At the r2SCAN level, Ba3PtO5 (P4/mbm, #127) shows a volume of 17.9 Å³ per atom. According to AM05, antiperovskite La3InN (Pm-3m, #221) (remark: without LO-TO splitting) has a highest zone-center phonon of 313 cm⁻¹. According to r2SCAN+rVV10, SiC2N4(100) deposited on BaHCl(001) has a shortest distance across of 2.17 Å. According to r2SCAN+rVV10, ScTeS (Cmcm, #63) has a states at Fermi level with spin-orbit coupling of 0.26 per eV per atom. At the r2SCAN level, Lu4N2S2Se (C2/m, #12) shows an electron effective mass of 1.11 electron masses. According to r2SCAN, Cs2HfMo3O12 (C2/c, #15) has an electron density of states mass of 4.3 m_e, an effective density of conduction states at 300 K of 2.3e+20 per cm³, a distance to the next conduction band of 0.01 eV, a hole mass of 11 m_e, a hole density of states mass of 13 m_e and an effective density of valence states at 300 K of 1.2e+21 per cm³. At the BEEF-vdW level, Sc3Ti3In2 (Amm2, #38) shows a magnetic moment of 0.29 μB per atom. According to r2SCAN+rVV10 shifted to the HSE06 gap, Rb6AlP3 (P21/m, #11) has a refractive index at long wavelengths of 2.39, an electronic permittivity of 5.73, a refractive index at 589 nm of 2.89, a birefringence at long wavelengths of 0.247, a birefringence at 589 nm of 0.557 and an onset of direct absorption at 1 per μm of 1.74 eV. At the r2SCAN+rVV10 level, a-HfNbSiOx (Hf:Nb:Si = 61:34:5) (remark: a learned potential made the glass) shows a harmonic heat capacity (100 K) of 0.139 J/(g K), a harmonic heat capacity (150 K) of 0.207 J/(g K), a harmonic heat capacity (200 K) of 0.261 J/(g K), a harmonic heat capacity (250 K) of 0.302 J/(g K), a harmonic heat capacity (300 K) of 0.332 J/(g K) and a harmonic heat capacity (400 K) of 0.372 J/(g K). According to r2SCAN+rVV10, K2Ti(OH)6 (R-3, #148) has an energy above hull of 61 meV/atom, a cohesive energy of 4.22 eV/atom and a density of 2.28 g/cm³. According to r2SCAN, W–La amorphous alloy (76 at.% W and 24 at.% La) (remark: a learned potential made the glass; the alloy has partly unmixed) has a harmonic heat capacity (100 K) of 0.112 J/(g K), a harmonic heat capacity (150 K) of 0.128 J/(g K), a harmonic heat capacity (200 K) of 0.135 J/(g K), a harmonic heat capacity (250 K) of 0.138 J/(g K), a harmonic heat capacity (300 K) of 0.140 J/(g K) and a harmonic heat capacity (400 K) of 0.142 J/(g K). At the r2SCAN+rVV10 level, RbKHgZnAs2 (P3m1, #156) shows a mean Bader basin volume (Rb) of 28.7 Å³, a mean Bader basin volume (K) of 21.6 Å³, a mean Bader basin volume (Hg) of 30.0 Å³, a mean Bader basin volume (Zn) of 21.8 Å³ and a mean Bader basin volume (As) of 35.2 Å³. According to MACE-MPA-0 (machine-learned potential), Mg2AsBiO6 (R3) (on the lattice of Mg2ScBiO6) has a shear modulus (Hill average) of 56.13 GPa, a Young's modulus (Hill average) of 145.8 GPa, an elastic constant C11 of 219.6 GPa, an elastic constant C12 of 92.80 GPa, an elastic constant C13 of 72.02 GPa and an elastic constant C33 of 182.9 GPa. At the r2SCAN level, Zn2As2O7 (C2/c) shows an isochoric specific heat at 298 K of 0.515 J/(g K). At the r2SCAN shifted to the HSE06 gap level, NaTaSeS (P63mc, #186) shows a refractive index at long wavelengths of 3.21, an electronic permittivity of 10.3, a refractive index at 589 nm of 4.32, a birefringence at long wavelengths of 0.730, a birefringence at 589 nm of 1.615 and an onset of direct absorption at 1 per μm of 1.82 eV. According to r2SCAN, HfTaRu2 (P4/mmm, #123) has a permittivity at 633 nm (ε1) of 13 and a permittivity at 633 nm (ε2) of 14. According to r2SCAN, HfIn (P2/m, #10) has a states at the Fermi level per eV per atom of its element (Hf 5d) of 1.10, a states at the Fermi level per eV per atom of its element (In 5s) of 0.018 and a states at the Fermi level per eV per atom of its element (In 5p) of 0.21. According to r2SCAN, the (100) surface plane of Ta2NbMoB4 (Amm2, #38) (top layer NbB, then TaB) has a work function of 3.55 eV. According to r2SCAN+rVV10, Cs2Pb2ICl5 (Amm2, #38) has an energy above hull of 32 meV/atom, a cohesive energy of 3.28 eV/atom, a density of 4.38 g/cm³ and a formation energy with spin-orbit coupling of -1.640 eV/atom. According to rev-vdW-DF2, europium oxybromide (P4/nmm, #129) (+0.8% [001] uniaxial strain) has a calculated band gap of 0.00 eV. At the r2SCAN level, BaGe2O5 (Cmce) (at 300 K) shows a lattice thermal conductivity within one 100 nm grain (a) of 4.8 W/(m K), a lattice thermal conductivity within one 100 nm grain (b) of 3.4 W/(m K) and a lattice thermal conductivity within one 100 nm grain (c) of 1.6 W/(m K). At the r2SCAN level, TiCrGe (Pnma, #62) shows a states at the Fermi level of 0.53 per eV per atom. According to MS-PBEl, Zr3In (Pm-3n, #223) has a volume of 22.4 Å³ per atom. In experiments on Zr3In (Pm-3m), the volume is 22.18 Å³/atom (diffraction). According to PBEsol, tetragonal strontium carbide (I4/mmm, #139) (under biaxial strain of -1.2% in the (110) plane) has a calculated band gap of 1.36 eV. At the r2SCAN level, SrIrZn2 (R3m, #160) shows an interband ε2 (3 eV) of 7.6 and an interband ε2 (5 eV) of 3.3. At the PBEsol level, TiIrRhGa (F-43m, #216) shows a formation energy of -0.79 eV per atom. According to r2SCAN+rVV10, Pm-3m ThTe(110) on C2/c V2Se9(110) has a shortest distance across of 2.69 Å and an interface dipole of -2.11 eV. At the r2SCAN+rVV10 level, CsIrTe2 (R3m, #160) shows an energy above hull of 59 meV/atom, a cohesive energy of 3.97 eV/atom, a density of 7.93 g/cm³ and a formation energy with spin-orbit coupling of -0.609 eV/atom. At the mBEEF level, MgCdZn2S4 (P-42m, #111) shows an electron effective mass of 0.23 electron masses. At the r2SCAN + spin-orbit coupling level, free carriers (electrons) in DyMgIn (P-62m, #189) (remark: The undoped crystal's own electrons and holes change the coefficient by 10 μV/K or more up to 10²¹ per cm³ at 300 K, up to 10²¹ at 600 K and up to 10²¹ at 900 K, and the second set's often at heavier doping and lower temperature too. Those values hang on the overlap, and on giving electrons and holes the same relaxation time. r2SCAN can close a real gap. In the DFT code and without spin-orbit coupling, HSE06 gives these bands no gap) shows a highest power factor over relaxation time (300 K) of 2.1 ×10¹⁰ W/(m K² s), a highest power factor over relaxation time (600 K) of 8.2 ×10¹⁰ W/(m K² s) and a highest power factor over relaxation time (900 K) of 14 ×10¹⁰ W/(m K² s). According to r2SCAN, Ni4Pd5Cu (P4/mmm, #123) has a nearest neighbours (Ni–Pd) of 2.59 Å and a nearest neighbours (Pd–Cu) of 2.63 Å. According to r2SCAN, Ru6Al5Si (Cmmm, #65) has an absorption of a small sphere in water (400 to 700 nm) of 25 μm²/μm³ and an absorption of a small sphere in water (700 to 1350 nm) of 4.1 μm²/μm³.